When Al0.3125Ga0.6875As0.4375P0.5625/In0.1875Ga0.8125P, strained to AlP (001) is calculated with HSE06+SOC, the E_c(In0.1875Ga0.8125P) - E_c(Al0.3125Ga0.6875As0.4375P0.5625) is 0.134 eV, the E_v(Al0.3125Ga0.6875As0.4375P0.5625) - E_v(In0.1875Ga0.8125P) is 0.074 eV, the calculated energy gap of Al0.3125Ga0.6875As0.4375P0.5625 is 1.918 eV and the calculated energy gap of In0.1875Ga0.8125P is 2.126 eV.
We ran r²SCAN and r²SCAN+rVV10 on beta-SeO2 (Pmc21) and found that its n_a is 2.161, its n_b is 1.968 and its index of refraction for c-polarized light is 1.846. Experiment gives SeO2 (P42/mbc) a refractive index of 1.76 (at 589 nm, in the basal plane) and a refractive index of 1.76 (at 589 nm).
We ran GGA-PBEsol on CoNiCu3 intermetallic (#44) (pressure: 5 GPa) and found that its density of electronic states g(E) within roughly 0.2 eV on either side of the Fermi level is 0.968 states/eV per atom, its spin polarization P close to the Fermi level is -60.45 % and its largest atomic spin magnetic moment is 1.525 Bohr magnetons.
When eta-Ta2N3 (#62) is calculated with r²SCAN, the average QTAIM atomic volume of Ta is 9.6 Å3 and the average QTAIM atomic volume of N is 10.1 Å3.
When cubic BAs is calculated with phonons at Γ and the response to a field (r²SCAN), the relative permittivity ε_r (static, AMSET input) is 9.4 and the effective POP energy is 87 meV.
When B19 MoIr ((001)-plane biaxial strain: -1%) is calculated with HSE06, the volume per atom is 14.3 Å³ per atom. Experimentally, unstrained MoIr (Pmma) has a volume of 14.64 Å³/atom (diffraction).
We ran r²SCAN on Sr2Pd4CuP3 (strontium palladium copper phosphide) (#115) and found that its DOS at the Fermi level is 0.48 per eV per atom.
We ran r²SCAN on the (10-14) surface of LaSb5O12 (R-3m) (ending in half a plane of Sb over SbO, from the bulk band edges) and found that its surface electron affinity χ is 2.98 eV.
We ran r²SCAN+rVV10 on Rb2UPuS4 (rubidium uranium plutonium sulfide) (#10) and found that its plasma frequency is 0.60 eV, its v_F,rms is 1.06 ×10⁵ m/s, its ω_p,min is 0.06 eV and its ħω_p (max) is 0.92 eV.
We ran r²SCAN+U on ZnNiRuO4 (zinc nickel ruthenium oxide) (#44) and found that its highest magnetic moment on any atom is 1.63 Bohr magnetons, its saturation magnetic polarisation J_s is 0.00 T, its absolute DOS spin polarization at E_F is 100 % and its ferromagnetic stabilization energy relative to the lowest competing magnetic order is -76 meV per magnetic atom.
We ran r²SCAN on a random alloy of Cu3AsS1.5Se2.5 (I-42m) and found that its formation energy per atom is -0.22 eV atom⁻¹.
We ran r²SCAN on ReIr intermetallic (#187) and found that its ε″ (interband, 0.5 eV) is 16, its ε″ (interband, 0.75 eV) is 19, its ε″ (interband, 1 eV) is 23, its ε″ (interband, 1.25 eV) is 21, its ε″ (interband, 1.5 eV) is 20 and its ε″ (interband, 2 eV) is 23.
We ran r²SCAN on IrGe4 (Ccce) and found that its modulus of rigidity (G) is 61.6 GPa, its Young's modulus E is 156 GPa, its negative ratio of transverse to axial strain is 0.26, its crystallographic density D_x is 9.25 g/cm^3, its bulk modulus (K) is 108 GPa and its universal anisotropy is 1.1.
We ran HISS on MnAsSe (P21/c) and found that its magnetic moment is 0.66 μB/atom.
When ZrTiO4 (P1) is calculated with r²SCAN+SOC, the spin splitting ΔE_VB is 0.00 meV and the SOC-induced conduction-band spin splitting is 6 meV.
When Mn2FeMoO6 (manganese iron molybdenum oxide) (#1) is calculated with r²SCAN+U, the volume per atom is 11.0 Å³ per atom.